According to r2SCAN meta-GGA, orthorhombic Au$_{4}$Pd$_{4}$NiTa (Amm2, no. 38) has a D$_{calc}$ of 15.38 g/cm^3, a formation energy ΔE$_{cp}$ relative to the most competing phases of 29 meV per atom and a N(E$_{F}$) of 0.38 per eV per atom.
According to r2SCAN meta-GGA, the (10-10) surface of Y5Ge3O (P63/mcm) (ending in Ge over Y) has a surface energy of 1.36 J/m².
At the r2SCAN meta-GGA level, tetragonal AlInSc$_{6}$ (P4/mmm, no. 123) shows a magnetization of 0.24 T and a spin polarization at the Fermi level of 65 %.
At the G0W0 with the Bethe-Salpeter equation (from r²SCAN) level, monoclinic boron thiophosphate (P2$_{1}$, no. 4) (remark: estimated for the indirect exciton, with the direct one at 3.80 eV) shows a theoretical optical energy gap from BSE on top of G0W0 of 3.69 eV. As measured, BPS4 (alloy, Ibam) has a band gap of 3.3 eV (UV-vis-NIR spectroscopy).
According to PBEsol+SOC, BaSrAg2P2 (P-3m1) (ε_biax = -2.4% in the (0001) plane) has a wavenumber of the lowest-lying optical phonon at the Brillouin zone centre (negative if imaginary) of 78.46 cm^-1.
At the r2SCAN meta-GGA level, a (010)-oriented surface of triclinic WIr$_{7}$N$_{16}$ (P1, no. 1) shows a surface energy of 1.63 J/m².
At the r2SCAN meta-GGA level, monoclinic V$_{2}$FeS$_{4}$ (C2/m, no. 12) shows a heat of formation of -1.03 eV per atom.
At the HSE06 hybrid DFT level, orthorhombic Al$_{4}$CdAs$_{2}$S$_{4}$ (C222, no. 21) shows a theoretical lowest direct bandgap of 2.55 eV.